Calculated properties

tetragonal Hf2Ni2Pd (space group P4/mbm, tetragonal) / DFT (r2SCAN) / average Bader charge of Hf: 1.63 e / average Bader charge of Ni: -1.16 e / average Bader charge of Pd: -0.96 e
monoclinic Fr4ReN3 (space group C2/c, monoclinic), point defect V_N, 4e site (0, 0.85, 0.25), in equilibrium with the decomposition products of the host / r2SCAN+rVV10 with HSE06 band edges (remark: The perfect crystal gains by a distortion that a defect or a carrier set off in another calculation, so it is probably unstable at 0 K, and these numbers are for the undistorted form) / E_form at the VBM (q = +3): 0.95 eV / E_form at the VBM (q = +2): 0.40 eV / E_form at the VBM (q = +1): 0.55 eV / E_form at the VBM (q = 0): 2.12 eV / E_form at the VBM (q = -1): 4.49 eV
double perovskite Ba2NiWO6 / MS2 (remark: in its own antiferromagnetic order) / net spin moment: 0.0 Bohr magnetons per atom
Nb / r2SCAN+D4 / volume: 18 Å3/atom; vs observed: volume 17.98 Å³/atom (diffraction)
monoclinic NaBr·2H2O (space group P21/c, monoclinic) / r2SCAN+rVV10 / 2p orbital population per O atom (occupied states): 5.0 / mean energy of the filled oxygen 2p states measured from the valence band edge: -3.74 eV / 1s orbital population per H atom (occupied states): 0.4 / mean energy of the filled hydrogen 1s states measured from the valence band edge: -6.55 eV / 4p orbital population per Br atom (occupied states): 5.7 / mean energy of the filled bromine 4p states measured from the valence band edge: -0.39 eV
Y4SnTe4 (space group C2/m) / HSE06+SOC / thermoelectric power of the undoped crystal at 300 K: -38 μV K⁻¹ / thermoelectric power of the undoped crystal at 600 K: -51 μV K⁻¹ / thermoelectric power of the undoped crystal at 900 K: -55 μV K⁻¹
tetragonal Ti2VO6 (space group P42/mnm, tetragonal) / PBEsol+DMFT at 600 K / proportion of states on the magnetic ions at the poorer edge of the DMFT band gap, defined as 0 if the gap is absent or set by a broad band: 72 %
cubic MnIn12 (space group Im-3, cubic), 2 GPa / DFT (PBEsol) / calculated E_g: 0.0 eV
hexagonal Ni3ScF15 (space group P63, hexagonal) / DFT (r2SCAN) / volume: 13 Å3/atom
trigonal PtSSe (space group P3m1, trigonal), 6 GPa / rVV10 / lowest ω_opt(Γ) (< 0 if imaginary): 37.83 cm-1
monoclinic ZnSnSbP (space group Cc, monoclinic), evaluated at temperature T = 300 K / r2SCAN+rVV10 / 50% thermal conductivity accumulation frequency at 100 nm grain size: 55 cm-1 / 90% thermal conductivity accumulation frequency at 100 nm grain size: 116 cm-1
monoclinic TlLaBr4 (space group C2/c, monoclinic) / r2SCAN+rVV10 / energy above the ground-state hull: 123 meV/atom / cohesive energy: 3.83 eV/atom / ρ: 4.59 g cm⁻³ / DFT+SOC formation energy: -1.716 eV/atom